Computed values

a Pourbaix diagram (r²SCAN, with tabulated energies of ions and oxides) gives NiCuAl2 (space group Fm-3m) (pH: 7) an energy above the Pourbaix hull at pH = 7 and E = 0 V of 1.81 eV atom⁻¹ and a proportion of atoms other than O and H forming aqueous or gaseous species at 0 V and pH 7 of 0.0 %.
a Pourbaix diagram (r²SCAN, with tabulated energies of ions and oxides) gives rock-salt BaS (space group Fm-3m) (pH: 7) an energy above the Pourbaix hull at pH = 7 and E = 0 V of 0.54 eV atom⁻¹, a proportion of atoms other than O and H forming aqueous or gaseous species at 0 V and pH 7 of 100 % and a volume of O-bearing solid corrosion products normalized to the volume of material consumed (pH 7, 0 V) of 0.0.